First-principles data

With DFT-r2SCAN, we obtain for Sc4FeBi [C2/c] a ⟨q_Bader⟩(Sc) of 1.16 e, a ⟨q_Bader⟩(Fe) of -2.57 e and a ⟨q_Bader⟩(Bi) of -2.09 e.
With DFT-r2SCAN, we obtain for Mg3Rh4Zr [P4/mmm, tetragonal] a V/N of 15 Å³/atom.
With r²SCAN+U, we obtain for Sr3LaMn2W2O12 [P21] a first-neighbor distance r(W–O) of 1.88 angstrom, a first-neighbor distance r(Mn–O) of 2.10 angstrom, a first-neighbor distance r(La–O) of 2.35 angstrom and a first-neighbor distance r(Sr–O) of 2.47 angstrom.
With MACE-MPA-0 (machine-learned potential), we obtain for B3GaInP5 [Cm, monoclinic] a lowest zone-center optical phonon frequency (negative if imaginary) of 62.91 cm^-1.
Calculations on AgAsF6Rb2 [Fm-3m, cubic] with DFT-r2SCAN yield an E_form of -2.3 eV per atom.
Calculations on C2O6PtYb [P-1, triclinic] with DFT-r2SCAN yield an E_form of -1.6 eV per atom.
With DFT-r2SCAN, we obtain for Au4InZn [Imma, orthorhombic] an electronic density of states N(EF) with SO coupling of 0.29 per eV per atom.
With r²SCAN+rVV10, we obtain for TiAl(101)/Ga-terminated Ti2GaC(0001) (211 MAX structure) a reversible work per unit area to separate the interface into two free surfaces of 3.29 J m-2, a W_adh (upper limit 2 × metal surface energy) of 3.29 J m-2, an angle of contact of 52.8 degrees and an interfacial spacing d of 2.26 angstrom.
With DFT-r2SCAN, we obtain for AgC2Nb4Sn [P-6m2, hexagonal] an E_form of -0.4 eV per atom.
With r²SCAN and r²SCAN+rVV10, we obtain for Cu2Al2Te3Se [C2] an ε_inf of 8.25, a lattice contribution to the permittivity ε_latt of 1.64, a refractive index of 2.87, a double refraction of 0.019, a normal-incidence reflectivity from ε∞ of 0.234 and an electronic dipole polarizability of 34.5 Å³ per formula unit.
Calculations on TiCuAg [P63/mmc] with EAM (force field) yield a Voigt–Reuss–Hill shear modulus of 27.46 GPa, a Young's modulus E in the Hill approximation of 76.11 GPa, a frequency of the highest optical mode at Γ in the computed cell of 310.0 cm^-1, an alloy formation enthalpy from the P6/mmm parent compounds TiCu2 and TiAg2 of 28.21 meV per atom, a Poisson's ratio νH in the Hill approximation of 0.386 and a longitudinal sound velocity vl (polycrystalline) of 4.430 km s⁻¹.
With DFT-HSE06, we obtain for silver incorporated on the titanium site (Ag(Ti)) in a-Ti–O (33.3 at.% Ti and 66.7 at.% O) (avg. over sites) (remark: this method failed its lab check; a learned potential made the glass) an E(0/-2) - E_VBM of 1.82 eV, an E_CBM - E(0/-2) of 2.42 eV, an E(-1/-3) - E_VBM of 1.94 eV and an E_CBM - E(-1/-3) of 2.30 eV.
Calculations on Rh7Sn3 [C2/m, monoclinic] (-3% axial strain in the [010] direction) with DFT-PBEsol yield a mean density of states in a window of roughly ±0.2 eV centred on EF of 0.664 states/eV per atom, an E_strained − E_unstrained of 7.766 meV per atom and an applied uniaxial stress (σ > 0 for tension) of -5.158 GPa.
Calculations on C14H7F4NO [P-1, triclinic] with r²SCAN+rVV10 shifted to the HSE06 gap yield a principal refractive index at 589 nm (23° from b) of 1.52, a 589 nm refractive index along an indicatrix axis inclined at 29° to a of 2.07 and a principal refractive index at 589 nm (axis inclined 14° to c) of 2.59.
With r²SCAN+rVV10, we obtain for Np3Rb4S10 [I4/mmm, tetragonal] an E_form of -1.5 eV per atom.
Calculations on Ru2Ta [Fd-3m, cubic] with PBEsol+DMFT yield a long-time d-shell moment in the paramagnet (maximum over sites) of 0.136 μB, a maximum instantaneous local moment of a d shell of 1.558 μB and a quasiparticle mass enhancement of 1.152.
With DFT-r2SCAN, we obtain for AlAu2Sr [Pnma, orthorhombic] a plasma energy of 3.42 eV, an rms Fermi velocity ⟨v_F²⟩^(1/2) of 5.80 ×10⁵ m/s, a ρλ of 26.1 ×10⁻¹⁶ Ω m², a lowest Drude plasma frequency of 2.37 eV, a ħω_p (max) of 4.37 eV and a best-axis ρλ of 17.1 ×10⁻¹⁶ Ω m².
Calculations on C40 Si2Ta with r²SCAN, at 300 K with vibrations yield a vibrationally corrected r²SCAN volume at 300 K of 14.53 Å³/atom. Measurements on Si2Ta (P6222) find a volume of 14.47 Å³/atom (diffraction).
With r²SCAN shifted to the HSE06 gap, we obtain for BiGdO4 [C2/c, monoclinic] a refractive index in the long-wavelength limit of 2.25, an ε_inf of 5.08, a n(589 nm) of 2.42, a long-wavelength birefringence of 0.099, a birefringence at a wavelength of 589 nm of 0.105 and a direct optical absorption onset E_onset at 1 μm⁻¹ of 2.37 eV.
With r²SCAN+rVV10, we obtain for Li2Cd3Br8 [C2/m] a V/N of 27 Å³/atom.
With DFT-r2SCAN, we obtain for Dy2AuZn16 [R3m] an E_form of -0.3 eV per atom.
Calculations on N4SnY2Zn [Pm, monoclinic] with MACE-MPA-0+D3(BJ) (machine-learned potential) (remark: without LO-TO splitting) yield a highest phonon wavenumber at q = 0 (without LO–TO splitting) of 545 cm^-1.
With r²SCAN+rVV10, we obtain for C12H26S2 [P-1, triclinic] a first-neighbor distance r(C–H) of 1.09 angstrom and a first-neighbor distance r(H–S) of 1.35 angstrom.
Calculations on C2Cr2La [Fddd, orthorhombic] with DFT-r2SCAN yield a worst-axis resistivity scaling figure of merit ρ0 × λ of 41.6 ×10⁻¹⁶ Ω m².